DFT results

LaMg4Al2 (Cmmm)
functional: r²SCAN
resistivity–mean free path product along the worst axis: 16.9 ×10⁻¹⁶ Ω m²

cubic HgF2
functional: HSEsol
calculated bandgap: 2.8 eV

ordered NaInS1.5Se0.5 (C2), constrained to the Ag2In2S3Se lattice
functional: r2SCANh
calculated minimum direct band gap: 3.226 eV
measured: unstrained NaInS1.5Se0.5 (alloy, R-3m): band gap 2.89 eV (optical reflectance)

Cr5N6 (P63/mcm)
functional: r²SCAN
interband ε_2 at 0.5 eV: 4.2
interband ε_2 at 0.75 eV: 13
interband ε_2 at 1 eV: 12
interband ε_2 at 1.25 eV: 18
interband ε_2 at 1.5 eV: 21
interband ε_2 at 2 eV: 20